Calculated properties

r2SCAN run on Ba₃NiCmO₆ (R3̄c, no. 167) finished: density = 7.61 g cm⁻³, E_coh = 5.49 eV/atom, DOS(EF) = 0.505 per eV per atom
r²SCAN+U run on V₂CoO₅F₂ (C2/m, no. 12) finished: highest magnetic moment on any atom = 2.57 μB, volume magnetization μ0M = 0.00 T, E(lowest non-FM order) − E(FM) = -0.8 meV per magnetic atom
r2SCAN run on SrCuGa intermetallic (P6₃/mmc, no. 194) finished: density = 5.11 g cm⁻³, E_hull (compound itself excluded from the hull) = 78 meV atom⁻¹, E_coh = 3.12 eV/atom, DOS(EF) = 0.86 per eV per atom
HSEsol run on radium strontium iodide RaSrI₄ (P2₁/m, no. 11) finished: atomic volume = 40.9 A^3/atom
r2SCAN run on K2Ag3Au3S4 (P-3m1) finished: atomic volume = 27.1 A^3/atom
MS2 run on CsCl-type CdAg, +1.2% [111] uniaxial strain finished: average DOS within approximately ±0.2 eV of the Fermi level = 0.251 states/eV per atom, mean Fermi speed = 15.33 10⁵ m/s
MACE-MPA-0 (machine-learned potential) run on Zn₆Cd₂S₅Se₃ (P3m1, no. 156) finished: frequency of the lowest Γ-point optical mode (negative values denote imaginary frequencies) = 18.63 cm-1
r2SCAN run on calcium tantalum nitride CaTaN₂ (P6₃/mmc, no. 194) finished: atomic volume = 12.0 A^3/atom
r²SCAN+rVV10 run on PbGa2S4 (I4) finished: ΔEf = -0.78 eV/atom
PBE+D3(BJ) run on vanadium diselenide (VSe₂) (P3̄m1, no. 164), 2D form, 4L (remark: not the ground state) finished: cleaving energy = 0.62 J/m²
PBEsol run on NaCl-type calcium sulfide, biaxial ε∥ = +0.8%, (001) plane finished: density = 2.647 g cm⁻³, average nearest-neighbor distance = 2.808 Å, min. S–1NN distance = 2.808 Å, maximum first-shell S–neighbour separation r_max = 2.838 Å, ε⊥ (normal to the (001) plane) = -0.264 % [expt.: unstrained CaS (oldhamite, Fm-3m): density = 2.58 g/cm³ (298 K)]
r2SCAN run on CsHg₂ intermetallic (Imma, no. 74) finished: solar-weighted absorptance of a planar surface = 62 %, LSPR quality factor −ε′/ε″ (λ = 555 nm) = 0.00, reflectivity at 555 nm = 21 %, luminous transmittance in daylight (10 nm film) = 64 %, reflectance difference between polarizations at 555 nm = 13 points, ratio of the two largest principal plasma energies (smaller/larger) = 0.91
SCAN run on perovskite potassium magnesium fluoride (Pm3̄m, no. 221) finished: atomic volume = 12.4 A^3/atom [expt.: volume = 12.70 Å³/atom (diffraction)]
PET-OMat-S (machine-learned potential) run on VTiCN (P3m1, no. 156) finished: G_VRH = 164.9 GPa, E_Hill = 412.2 GPa, stiffness matrix element C11 = 508.6 GPa, stiffness matrix element C12 = 151.2 GPa, stiffness matrix element C13 = 108.5 GPa, stiffness matrix element C33 = 737.1 GPa
r²SCAN+rVV10 run on TlLiTeCl₆ (P312, no. 149) finished: net spin moment = 0.00 μB per atom
r2SCAN run on NiScPH (P6̄m2, no. 187) finished: net spin moment = 0.00 μB per atom